| Crystal | Symmetry | Case | observed | Method | Remark | Result |
|---|---|---|---|---|---|---|
| interface of Si1−xGex (x = 0.96875) with Si on Si0.375Ge0.625(001) | - | - | - | HSE06 + spin-orbit coupling | - | electron barrier from the first layer into the second layer -0.706 eV; hole barrier from the first layer into the second layer 0.689 eV; computed bandgap of the first layer 0.729 eV; computed bandgap of the second layer 0.711 eV |
| Ag4Bi2O5 | Pnna | - | - | r2SCAN meta-GGA | - | bismuth electric field gradient (V_zz) -52.9 ×10²¹ V/m²; asymmetry parameter of the electric field gradient at Bi 0.59; Bi quadrupolar coupling magnitude 540 MHz; Bi NQR frequency ν_NQR (highest line) 87.5 MHz |
| ZnGa2Te4 (100) [I-4]/Cu2CdSiTe4 (001) [I-42m] interface | - | - | - | r²SCAN+rVV10 | - | interfacial work of separation 0.328 J m-2; shortest distance across the interface 2.59 Å; interfacial dipole energy -0.380 eV |
| La(CO3)F | P-62m | electron carriers | - | r²SCAN + spin-orbit coupling | The electrons are so heavy that they may hop rather than move in bands, which the calculation assumes | maximum S²σ/τ at 300 K 3.4 ×10¹⁰ W/(m K² s); maximum S²σ/τ at 600 K 2.6 ×10¹⁰ W/(m K² s); maximum S²σ/τ at 900 K 1.8 ×10¹⁰ W/(m K² s) |
| VRhGe | Pnma | - | - | r2SCAN meta-GGA | - | site-averaged V spin moment (incl. induced contributions) 2.24 Bohr magnetons |
| BaSiAs2 | I-42d | temperature: 300 | - | derived from AMSET without the carriers' screening of phonons (r²SCAN's bands fitted to HSE06's, with spin-orbit coupling), and from the phonons' Boltzmann equation (r²SCAN+rVV10) | - | dimensionless figure of merit at 600 K, optimized over hole concentration, with the phonon thermal conductivity scaled from 300 K 0.32 |
| NbV5AuSn | Pmm2 | double counting: fixed, bands: r2scan, kelvin: 600 | - | r²SCAN+DMFT at 600 K with a fixed double counting, paramagnetic | - | E_g (DMFT, paramagnetic) 0.0 eV; largest PM-state long-lived site magnetic moment along one axis calculated with DMFT 0.55 Bohr magnetons; largest equal-time local moment along one axis in DMFT 1.97 Bohr magnetons |
| Na2PtO2 | Immm | - | - | r2SCAN meta-GGA | - | ratio of bulk modulus to shear modulus 2.53; longitudinal elastic wave velocity (v_l) 4.24 km/s; shear sound velocity 2.16 km/s; Debye sound velocity v_D 2.42 km/s; Debye temperature T_D 302 K; minimum lattice thermal conductivity 0.84 W m-1 K-1 |
| SrAu2Al2 | P4/nmm | - | - | r2SCAN meta-GGA | - | strontium electric field gradient (V_zz) 1.84 ×10²¹ V/m²; asymmetry parameter of the electric field gradient at Sr 0.00; Sr quadrupolar coupling magnitude 13.6 MHz; Sr NQR frequency ν_NQR (highest line) 2.26 MHz |
| CaAl2O4 | P21 | - | - | r2SCAN meta-GGA | signs depend on the cell's orientation | piezoelectric matrix element e14 (stress-charge form) -0.06 C m⁻²; piezoelectric matrix element e16 (stress-charge form) -0.18 C m⁻²; piezoelectric matrix element e21 (stress-charge form) -0.14 C m⁻²; piezoelectric matrix element e22 (stress-charge form) -0.95 C m⁻²; piezoelectric matrix element e23 (stress-charge form) -0.22 C m⁻²; piezoelectric matrix element e25 (stress-charge form) 0.08 C m⁻² |
| Sr2LaYS4 | P2/m | - | - | r²SCAN+rVV10 | - | lanthanum electric field gradient (V_zz) 2.01 ×10²¹ V/m²; asymmetry parameter of the electric field gradient at La 0.93; La quadrupolar coupling magnitude 10.0 MHz; La NQR frequency ν_NQR (highest line) 1.94 MHz; yttrium electric field gradient (V_zz) 0.60 ×10²¹ V/m²; asymmetry parameter of the electric field gradient at Y 0.91 |
| PuTc2Ge2C | P4/mmm | - | - | r2SCAN meta-GGA | - | small-sphere absorption in water over the 400–700 nm range 13 μm²/μm³; small-sphere absorption in water over the 700–1350 nm range 4.6 μm²/μm³ |
| WSi2C3 | Imm2 | - | - | r2SCAN meta-GGA | - | lowest Γ-point phonon frequency excluding acoustic modes (imaginary reported as negative) 181.1 cm⁻¹ |
| Cs6Pb2O5 | P-1 | - | - | r²SCAN+rVV10 | - | electron occupation of the 2p subshell per oxygen atom 5.2; barycentre of the filled part of the O 2p band referenced to the valence band edge E_v -1.18 eV |
| high-pressure orthorhombic WO2 | - | - | - | r²SCAN+U | One compound that might be among its lowest competing phases, W8O21 (from the Materials Project, space group Pbam, with 116 atoms in its primitive cell), went uncalculated, so the energy above the hull may be too low | E_hull 70 meV per atom |
| Na2Sr5Cl12 | C2/m | - | - | r²SCAN+rVV10 | - | E_hull 58 meV per atom; cohesion energy 4.17 eV per atom; crystallographic density D_x 2.83 g/cc |
| Ba2PdGa | R3m | - | - | r²SCAN+rVV10 | - | palladium electric field gradient (V_zz) 9.85 ×10²¹ V/m²; asymmetry parameter of the electric field gradient at Pd 0.00; Pd quadrupolar coupling magnitude 157 MHz; Pd NQR frequency ν_NQR (highest line) 47.2 MHz; gallium electric field gradient (V_zz) 5.05 ×10²¹ V/m²; asymmetry parameter of the electric field gradient at Ga 0.00 |
| TbCuB5O10 | Ibam | - | - | r2SCAN meta-GGA | - | vibrational contribution to the free energy at 50 K 112 meV per atom; vibrational contribution to the free energy at 100 K 111 meV per atom; vibrational contribution to the free energy at 200 K 105 meV per atom; vibrational contribution to the free energy at 298 K 94 meV per atom; vibrational contribution to the free energy at 600 K 32 meV per atom; vibrational contribution to the free energy at 1000 K -99 meV per atom |
| HfTiMnIr | F-43m | - | - | r2SCAN meta-GGA | - | NN Hf–Ir separation 2.71 Å; NN Hf–Mn separation 2.71 Å; NN Ti–Mn separation 2.71 Å |
| HfSnS3 | P21/m | - | - | r²SCAN+rVV10 | - | in-plane m_e* 0.67 m0; electron DOS mass m_de 1.7 m0; effective density of states for electrons at T = 300 K 5.4e+19 cm⁻³; gap to the next-higher conduction band 0.29 eV; hole mass 0.42 m0; intralayer hole effective mass 0.33 m0 |
| NaGdMg2Mo6O16 | P3m1 | - | - | r²SCAN+U | - | rigidity modulus 70 GPa; modulus of elasticity 185 GPa |
| Y4NiCr3O12 | P-1 | - | - | r²SCAN+U shifted to the HSE06 gap | - | n_∞ 2.24; high-frequency dielectric constant 5.01; optical constant n at 589 nm 2.17; birefringence in the long-wavelength limit 0.189; optical anisotropy Δn (589 nm) 0.384; direct absorption onset at α = 1 μm⁻¹ 1.59 eV |
| ordered LaCdSi0.25Ge0.75 | C2 | - | - | r2SCAN meta-GGA | - | formation energy per atom -0.61 eV per atom |
| NbAu | Cmme | - | - | r2SCAN meta-GGA | - | small-sphere absorption in water over the 400–700 nm range 14 μm²/μm³; small-sphere absorption in water over the 700–1350 nm range 4.1 μm²/μm³ |
| hcp Ru | - | - | - | r2SCAN meta-GGA | - | interband part of Im ε(ω) at a photon energy of 3 eV 34; interband part of Im ε(ω) at a photon energy of 5 eV 9.3 |
| Sr3Ga2Al4 | C2/m | - | - | r2SCAN meta-GGA | - | free-carrier plasma energy without interband screening 2.54 eV; minimum Drude plasma frequency over polarization directions 2.02 eV; energy of the lowest plasmon mode 11.99 eV; solar absorptance α_s (opaque) 45 %; daylight transmission at 10 nm thickness 17 %; energy width ΔE of the hyperbolic window 0.00 eV |
| ordered MgSiAs1.5P0.5 | C2 | - | - | r2SCAN meta-GGA | - | K_0 69 GPa |
| monoclinic CsHSO4 | - | holes in the valence band | - | HSE06 + spin-orbit coupling | The holes are so heavy that they may hop rather than move in bands, which the calculation assumes | maximum S²σ/τ at 300 K 3.2 ×10¹⁰ W/(m K² s); maximum S²σ/τ at 600 K 3.1 ×10¹⁰ W/(m K² s); maximum S²σ/τ at 900 K 2.6 ×10¹⁰ W/(m K² s) |
| LaWN3 | P4mm | - | - | r2SCAN meta-GGA | - | interband part of Im ε(ω) at a photon energy of 3 eV 6.2; interband part of Im ε(ω) at a photon energy of 5 eV 7.6 |
| Pd4Cu3Sn | P4/mmm | - | - | r2SCAN meta-GGA | - | real part of the dielectric function at 633 nm -9.2; imaginary permittivity ε″ at 633 nm 16 |
| CrMo2S4 | C2/c | - | - | r2SCAN meta-GGA | - | ⟨V_Bader⟩(Cr) 10.6 Å3; ⟨V_Bader⟩(Mo) 12.8 Å3; ⟨V_Bader⟩(S) 20.1 Å3 |
| NiTiO3 | R3c | - | NiTiO3 (R-3): density = 5.097 g/cm³ | r²SCAN+U | - | E_hull 10 meV per atom; crystallographic density D_x 5.08 g/cc |